TlHf2C (No. 194)
functional: r2SCAN meta-GGA
formation energy: -0.72 eV/atom

I-WCu2Se4
functional: r2SCAN+rVV10
formation energy: -0.36 eV/atom

ordered Na0.25Li1.75Se (No. 215)
functional: DFT-LDA
formation energy: -1.28 eV/atom

B2 RuTi (No. 221)
functional: optB88-vdW
formation energy: -0.78 eV/atom
experimental value: formation enthalpy = -154 kJ/mol (calorimetry)

Au2Ca (No. 139)
functional: DFT (PBEsol)
formation energy: -0.63 eV/atom

TiB (No. 141)
functional: r2SCAN meta-GGA
formation energy: -0.86 eV/atom
experimental value: TiB (Pnma): formation enthalpy = -160.25 kJ/mol (298 K)

Heusler Pd2LiGe
functional: r2SCAN meta-GGA
formation energy: -0.59 eV/atom

ZrCoBi (F-43m)
functional: DFT (PBEsol)
formation energy: -0.50 eV/atom

NaGaO2 (Pna21)
functional: r2SCAN meta-GGA
formation energy: -2.06 eV/atom

Mg2Li2S3 (No. 194)
functional: r2SCAN meta-GGA
formation energy: -1.57 eV/atom

FeSeS (No. 10), (1+1) SL
functional: DFT (PBEsol)
formation energy: -0.54 eV/atom

CuRhMn2 (No. 139)
functional: r2SCAN meta-GGA
formation energy: -0.33 eV/atom

CaNaP (No. 189)
functional: r2SCAN+rVV10
formation energy: -0.97 eV/atom

cubic ScKRb2F6
functional: HSE06 hybrid DFT
formation energy: -3.44 eV/atom

LuRbF4 (No. 63)
functional: r2SCAN meta-GGA
formation energy: -3.91 eV/atom

Ag5RbSe3 (No. 125)
functional: r2SCAN+rVV10
formation energy: -0.38 eV/atom